DFT results

| Formula | Symmetry | System | Functional | Remark | Result | experiment |
|---|---|---|---|---|---|---|
| B₃InP₄ | P-43m, no. 215 | - | PET-OMAD-S (machine-learned potential) | - | bulk modulus 125 GPa | - |
| MgSe₂TeZn₂ | P3m1, no. 156 | on the lattice of CdZn2Se2Te | mBJ | - | hole mass (harmonic mean over directions) 0.387 m_e | - |
| ilmenite-type GeMnO₃ | R-3, no. 148 | - | SCAN | - | largest spin moment on one atom 4.402 μB | ordered moment = 4.6 μB (for Mn, at 4.2 K, by neutron diffraction, on a powder) |
| Bi₂Ca₂Sr | Cmc2₁, no. 36 | - | r2SCANh | - | computed band gap 0.95 eV | - |
| MoNbO₈V | Cm, no. 8 | - | r2SCAN | - | density 4.11 g/cm³; energy above competing phases 54 meV/atom; cohesive energy 6.02 eV/atom | - |
| OPbS | P4/nmm, no. 129 | on the lattice of MoOS | r2SCAN | - | density of states within about 0.2 eV of the Fermi level 0.487 states/eV per atom | - |
| Mo | Im-3m | +2% uniaxial strain along [111] | PBEsol | - | resistivity at 300 K 5.5 μΩ cm | unstrained Mo (bcc, Im-3m): resistivity = 5.2 μΩ cm (273 K) |
| Zr3Cd | P4/mmm | no spin | r2SCAN | - | volume 22.6 Å³/atom | - |
| C₃Ge | P-4m2, no. 115 | - | PBE | - | computed band gap 1.58 eV | - |
| O₂SSc₂ | P6₃/mmc, no. 194 | - | PBE | - | shear modulus 67 GPa; Young's modulus 174 GPa | - |
| SnSiO4 | I-4m2 | - | rigid-ion Morse (force field) | without LO-TO splitting | highest zone-center phonon 874 cm-1 | - |
| cubic Heusler InLuPt₂ | - | compare: structure | LDA | - | computed band gap in LDA 0.00 eV | - |
| C₂CsO₂ | C2/m, no. 12 | - | r2SCAN+rVV10 | without LO-TO splitting | highest zone-center phonon 1788 cm-1 | - |
| GeSe₃Sn | Cmc2₁, no. 36 | - | r2SCAN+rVV10 | - | density 4.92 g/cm³; energy above competing phases 70 meV/atom; cohesive energy 3.43 eV/atom | - |
| FeLaMnO₆ | P312, no. 149 | - | r2SCAN | - | strain at the best simple match to Ni(111) that keeps its symmetry 0.2 % | - |
| CaAl2TaN4 | P-3m1 | - | r2SCAN+rVV10, from the optical spectrum | - | plasma energy of the free electrons 3.76 eV | - |